Measured properties

Ni5Te4Br2O12 (C2/c, Z = 4, diffraction) | lab-measured | volume of the unit cell 1421 Å³
Te2Mo3Se7Br10 (P-1, 44 atoms per cell, 295 K, diffraction) | lab-measured | volume of the unit cell 1359 Å³
CsPrCdSe3 (Cmcm, Z = 4, 153 K, diffraction) | lab-measured | volume of the unit cell 778.3 Å³
Ba3MnTi2O9 (hexagonal BaTiO3 type, P63/mmc, 30 atoms per cell) | lab-measured | volume of the unit cell 402.3 Å³